Reported measurements

Researchers measured SrCu2B2O6 (I-42m, 44 atoms per cell, 100 K, diffraction) and found that its cell volume is 537.4 Å³, or 12.21 Å³ per atom.